First-principles data

When Cu1 Ir5 Sc6 in #65 is calculated with r2SCAN meta-GGA, the states at Fermi level with spin-orbit coupling is 0.41 per eV per atom and the cohesive energy with spin-orbit coupling is 5.97 eV/atom. When NdB3O6 in C2/c (at 300 K) is calculated with r2SCAN meta-GGA, the cubic forces at classical thermal displacements percent of harmonic is 12, the four phonon percent of heat carrying phonons scattering is 10 and the tunnelling percent of conductivity is 7. We ran r2SCAN+U on Bi22 Cu8 Gd1 O48 Y1 in #1 and found that its volume is 14.7 Å³/atom. We ran DFT-LDA on Al1 Bi1 Se3 in #160 (remark: without LO-TO splitting) and found that its top optical phonon is 322 cm-1. When In1 Nb1 O4 in #65 is calculated with r2SCAN shifted to the HSE06 gap, the refractive index at 589 nm (along a) is 2.31, the refractive index at 589 nm (along b) is 2.06 and the refractive index at 589 nm (along c) is 2.32. We ran r2SCAN meta-GGA on Fe2Ni5Cu in I4/mmm and found that its plasma frequency is 6.52 eV, its rms Fermi velocity is 6.25 ×10⁵ m/s, its resistivity times mean free path is 9.63 ×10⁻¹⁶ Ω m², its lowest plasma frequency is 6.48 eV, its highest plasma frequency is 6.58 eV and its resistivity times mean free path along best axis is 9.43 ×10⁻¹⁶ Ω m². When Ag1 Bi1 Sr1 in #186 is calculated with HSE06 hybrid DFT, the computed band gap is 0.00 eV. We ran r2SCAN meta-GGA on Si4 Y2 Zr3 in #92 and found that its ratio of the second-greatest to the greatest of the three principal plasma energies is 1, its share of sunlight that a flat surface absorbs is 50 %, its transmittance of daylight through a film 10 nm thick is 29 %, its plasmonic quality −ε1/ε2 at 633 nm is 0.00, its reflectance at 633 nm is 46 % and its contrast of the reflectance between polarisations at 633 nm is 1 points. When Cu2 S2 Se2 Sn1 Zn1 in #42 is calculated with r2SCAN + spin-orbit coupling (remark: The undoped crystal's own electrons and holes change the coefficient by 10 μV/K or more up to 10¹⁸ per cm³ at 300 K, up to 10¹⁹ at 600 K and up to 10²⁰ at 900 K, and the second set's often at heavier doping and lower temperature too. Those values, of which some even have their sign reversed, hang on the gap, and on giving electrons and holes the same relaxation time. r2SCAN usually makes a gap too narrow. HSE06 gives these bands a gap of 0.82 eV), the undoped Seebeck coefficient (c, 300 K) is -201 μV/K, the undoped Seebeck coefficient (c, 600 K) is -106 μV/K and the undoped Seebeck coefficient (c, 900 K) is -72 μV/K. We ran r2SCAN+D3(BJ) on Hf1 S4 Se6 Ti4 in #156 and found that its lowest optical phonon at the zone centre (negative if imaginary) is 15.36 cm⁻¹. When C8H20AsLiO4 in #15 is calculated with SevenNet-l3i5+D3(BJ) (machine-learned potential), the volume is 8.4 Å³/atom. When CaSn5Te6 in C2/m (at 300 K) is calculated with r2SCAN+rVV10, the isochoric heat capacity is 1.27 MJ/(m³ K) and the cubic forces at classical thermal displacements percent of harmonic is 26. When Au6 Cu1 Ni1 in #139 is calculated with r2SCAN meta-GGA, the energy of formation is 0.01 eV/atom. When F30 S1 Sr7 Y6 in #148 is calculated with r2SCAN meta-GGA, the nearest neighbours (Y–F) is 2.25 Å, the nearest neighbours (Sr–F) is 2.49 Å and the nearest neighbours (Y–S) is 2.92 Å. When Ir3 La2 Pt1 Sn4 in #115 is calculated with r2SCAN meta-GGA, the states at the Fermi level is 0.55 per eV per atom. We ran r2SCAN meta-GGA on Be1 K4 O3 in #2 and found that its hole mass (at 7° from [1−10]) is 7.8 m_e and its hole mass (at 11° from [01−1]) is 34 m_e. When Cr2 Cs1 O8 Pr1 in #164 is calculated with r2SCAN shifted to the HSE06 gap, the refractive index at long wavelengths is 1.84, the electronic permittivity is 3.40, the refractive index at 589 nm is 1.91, the birefringence at long wavelengths is 0.032, the birefringence at 589 nm is 0.028 and the Abbe number is 17. We ran r2SCAN meta-GGA on Cu2 La1 Ni3 in #191 and found that its elastic constant (C11) is 202 GPa, its elastic constant (C12) is 105 GPa, its elastic constant (C13) is 89.9 GPa, its elastic constant (C33) is 250 GPa and its elastic constant (C44) is 53.3 GPa. We ran SCAN+rVV10 on La3BiSe2 in P-3m1 (remark: doubtful: it includes the strain energy of another functional's geometry) and found that its energy of formation is -1.89 eV/atom. We ran r2SCAN meta-GGA on Hg2 O6 Pb1 S1 in #2 and found that its energy of formation is -1.11 eV/atom. We ran r2SCAN+rVV10 on K1 La1 Se2 in #194 and found that its electron density of states mass is 1.6 m_e, its effective density of conduction states at 300 K is 4.9e+19 per cm³, its distance to the next conduction band is 0.24 eV, its hole mass is 1.3 m_e, its hole density of states mass is 4.9 m_e and its effective density of valence states at 300 K is 2.7e+20 per cm³. We ran r2SCANh on Lu1 O48 Rh7 Sr16 Ta8 in #87 and found that its volume is 12.6 Å³/atom. In experiments on unstrained CsPbBr3 (Pnma), the volume is 39.66 Å³/atom (293 K, diffraction). When orthorhombic CsPbBr3 (-2.4% axial strain in the [100] direction) is calculated with DFT-LDA, the volume is 34.0 Å³/atom. We ran r2SCAN+rVV10 on Bi3 Te6 Y1 in #11 and found that its energy of formation is -0.58 eV/atom. When the random-alloy phase of CuAl0.375Ga0.625Se2 in #122 is calculated with HSE06 hybrid DFT, the computed band gap with spin-orbit coupling is 1.63 eV and the computed gap bowing is 0.23 eV. We ran r2SCAN meta-GGA on ferroelectric LiTaO3 in R3c (-1.5% uniaxial strain along [0001]) and found that its energy relative to the unstrained cell is 1.756 meV/atom and its uniaxial stress, positive in tension is -3.546 GPa. When Y2Ni2Ga in Immm (+1.5% biaxial strain in the (001) plane) is calculated with DFT (PBEsol), the lowest optical phonon at the zone centre (negative if imaginary) is 128.3 cm⁻¹. We ran r2SCAN+rVV10 on Te6 Tl2 U1 Y2 in #12 and found that its energy above hull is 40 meV/atom, its cohesive energy is 4.28 eV/atom, its density is 6.53 g/cm³ and its formation energy with spin-orbit coupling is -1.121 eV/atom. When melilite Sr2CoSi2O7 (T = 600 K) is calculated with r2SCAN+U, the frequency below which heat is carried (50%) is 49 cm-1 and the frequency below which heat is carried (90%) is 225 cm-1. When Fe1 In12 Os3 in #38 is calculated with DFT (PBEsol), the energy of formation is 0.02 eV/atom. We ran r2SCAN+rVV10 with HSE06 band edges on F on Se's site in Cd2ZnSe3 in Imm2 (site 2b at 0 0.5 0.72, in the growth that favours it most) (remark: further charges may be stable) and found that its formation energy with Fermi level in mid gap is 0.87 eV. When C3 Cr4 Ge3 V2 in #15 is calculated with r2SCAN meta-GGA, the electrons per atom (filled shells, V 3d) is 3.9, the band centre from the Fermi level (filled shells, V 3d) is -2.85 eV, the electrons per atom (filled shells, Cr 3d) is 5.1, the band centre from the Fermi level (filled shells, Cr 3d) is -2.76 eV, the electrons per atom (filled shells, Ge 4s) is 1.4 and the band centre from the Fermi level (filled shells, Ge 4s) is -9.17 eV.